## TlMnF4·H2O in C2/c
r2SCAN+U results
effective electron mass in the b direction: 2.5 m_0
electron effective mass at 16° from the normal to the bc plane: 3.8 m_0
me* at 16° from c: 6.9 m_0

## Ti3Rh2Pt2 in C2/m
r2SCAN meta-GGA results
reflectance at 450 nm: 56 %
reflectance at 550 nm: 55 %
reflectance at 633 nm: 54 %
reflectance at 650 nm: 54 %

## La3IrPd in P-1
r2SCAN meta-GGA results
atomic volume: 29 A^3/atom

## copper molybdate in P-1
r2SCAN meta-GGA results
mean linear CTE at room temperature: 14.2 ppm/K
mean Gruneisen coefficient γ(300 K): 0.91
thermal pressure coefficient γV at room temperature: 2.3 MPa/K
relative volume increase due to zero-point motion: 0.58 % of volume
average atomic volume at room temperature: 12.21 A^3/atom
density at room temperature: 5.07 g cm⁻³
expt.: volume = 11.13 Å³/atom (diffraction)

## InAl3As4 in P-43m, at 300 K
r2SCAN meta-GGA results
median mean free path (MFP) of heat-conducting phonons: 280 nm
median speed of heat-carrying phonons: 2.5 km/s
median lifetime of the phonons responsible for heat conduction: 110 ps

## RhPt12Cu3 in P4/mmm
r2SCAN meta-GGA results
density of states at the Fermi level with spin-orbit coupling: 0.94 per eV per atom
cohesive energy Ec including the spin-orbit interaction: 5.02 eV atom⁻¹

## YZrONS in P-3m1
HSE06 hybrid DFT results
theoretical Eg (direct): 2.86 eV

## RbK2PdF5 in P4/mbm
r2SCAN meta-GGA results
hole effective mass in the ab plane: 24 m_0
effective mass of holes in the c direction: 33 m_0